First-principles data

monoclinic C₆H₈N₂O₂ (P2₁/c), external pressure of 3 GPa / rVV10 / atomic volume: 7.5 Å3/atom [experiment: C6H8N2O2 (P21/c) at ambient pressure: volume 9.13 Å³/atom (100 K, diffraction)]
Ba2SrSc4O9 (R-3m) / SevenNet-0 (machine-learned potential) / atomic volume: 14.6 Å3/atom
rhombohedral Si₅GeSn₄ (R3m), external pressure of 1 GPa / GFN1-xTB (tight binding) / atomic volume: 26.0 Å3/atom
monoclinic C₄H₈Cl₂O (C2/c) / r2SCAN+rVV10 / atomic volume: 11.2 Å3/atom [experiment: volume 12.37 Å³/atom (200 K, diffraction)]
monoclinic ZnMg₄O₅ (C2/m) / hybrid DFT (HSE06) / atomic volume: 9.4 Å3/atom
hexagonal UO₃ (P6/mmm) / r2SCAN+rVV10 / atomic volume: 13.5 Å3/atom [experiment: UO3 (Pm-3m): volume 17.82 Å³/atom (diffraction)]
rhombohedral RhKO₂ (R3m) / MACE-MPA-0 (machine-learned potential) / atomic volume: 13.4 Å3/atom
orthorhombic Cu₃PdLa₂ (Pmm2) / DFT (r2SCAN) / atomic volume: 21.1 Å3/atom
tetragonal Rh₂ZrHf₃ (P4mm) / DFT (r2SCAN) / atomic volume: 18.7 Å3/atom
hexagonal Sn₂Ga₃FeSc₃ (P6̄2m) / DFT (r2SCAN) / atomic volume: 19.2 Å3/atom
orthorhombic Pd₅Ni (Cmmm) / DFT (r2SCAN) / atomic volume: 14.3 Å3/atom
tetragonal IrOs₂Nb (P4/mmm) / DFT (r2SCAN) / atomic volume: 14.8 Å3/atom
tetragonal CrBa₃O₅ (I4/mcm) / DFT (r2SCAN) / atomic volume: 17.3 Å3/atom
B2 RuSc (Pm3̄m) / DFT (PBEsol) / atomic volume: 15.9 Å3/atom [experiment: volume 16.43 Å³/atom (diffraction)]
tetragonal Ru₅HfSi₄ (P4/mmm) / hybrid DFT (HSE06) / atomic volume: 13.1 Å3/atom
Co3Ni4Ir2 (C2/m) / DFT (r2SCAN) / atomic volume: 11.6 Å3/atom
tetragonal ZnRh₂Hf (P4/mmm) / DFT (r2SCAN) / atomic volume: 15.0 Å3/atom
tetragonal Sc₂AgLiS₄ (I4̄) / AM05 / atomic volume: 23.1 Å3/atom
Ta9Cu (Cmmm), at 3 GPa / PET-OMAD-S (machine-learned potential) / atomic volume: 16.8 Å3/atom
La2GaSi (Pmc21) / r2SCAN+SOC / atomic volume: 26.9 Å3/atom
triclinic AlGaCdSSe₃ (P1) / SevenNet-0 (machine-learned potential) / atomic volume: 26.1 Å3/atom
tetragonal ZnMg₃Ba₄ (P4/mmm) / r2SCAN+SOC / atomic volume: 39.7 Å3/atom
K3V5O14 (P-1) / DFT (r2SCAN) / atomic volume: 15.7 Å3/atom [experiment: K3V5O14 (P31m): volume 14.72 Å³/atom (100 K, diffraction)]
tetragonal Ru₂SrAs₂ (I4/mmm) / DFT (r2SCAN) / atomic volume: 19.9 Å3/atom
orthorhombic PbNa₂I₄ (Cmmm) / PET-OMat-S (machine-learned potential) / atomic volume: 40.7 Å3/atom
Y2PdPtAu2Ag2 (C222) / HISS / atomic volume: 18.8 Å3/atom
rhombohedral TiSiC₂ (R3m), (0001)-plane biaxial strain: +2% / SCAN+rVV10 / atomic volume: 12.0 Å3/atom
triclinic WVSi₂ (P1) / DFT (r2SCAN) / atomic volume: 13.2 Å3/atom
rhombohedral Al₄Ag (R3̄m), ε_[112̄0] = +1%, uniaxial / hybrid DFT (HSE06) / atomic volume: 16.6 Å3/atom
Pb7Se3Te4 (R-3m), +1.6% uniaxial strain along [0001] / DFT (r2SCAN) / atomic volume: 32.6 Å3/atom
tetragonal Ag₂BaSiSe₄ (I4̄2m), (001)-plane biaxial strain: +1.5% / DFT (r2SCAN) / atomic volume: 26.6 Å3/atom
tetragonal Sn₃Pt₄ScLa₂ (P4̄m2) / DFT (r2SCAN) / atomic volume: 22.8 Å3/atom